ZnBr2 (I41/acd): theory against experiment

Volume. Calculations give 31.07 Å³/atom with PBEsol, 36.17 Å³/atom with MACE-MPA-0 (a learned potential that was trained on PBE), at its own relaxed structure and not DFT's, 28.97 Å³/atom with r²SCAN+D3, 31.73 Å³/atom with HSEsol, 33.8 Å³/atom with BEEF-vdW, 32.21 Å³/atom with MS2, 29.14 Å³/atom with rVV10, 29.42 Å³/atom with r²SCAN+D4, 31.24 Å³/atom with r2SCAN, 31.26 Å³/atom with r²SCAN0, 28.96 Å³/atom with vdW-DF-cx, 29.99 Å³/atom with LAK, 26.63 Å³/atom with LDA and 29.03 Å³/atom with rev-vdW-DF2. Measurements give 29.42 Å³/atom (diffraction).

Density. Calculations give 4.36 g/cm³ with r²SCAN+rVV10. Experiment gives 4201 kg/m³, or 4.201 g/cm³ (298 K) and 4.2 g/cm³ (298 K).

Cohesive energy. Calculations give 2.56 eV/atom with r²SCAN+rVV10 and 2.41 eV/atom with r2SCAN. Experiment gives 162.6 kcal/mol, or 2.35 eV per atom and 159.6 kcal/mol, or 2.307 eV per atom (298 K).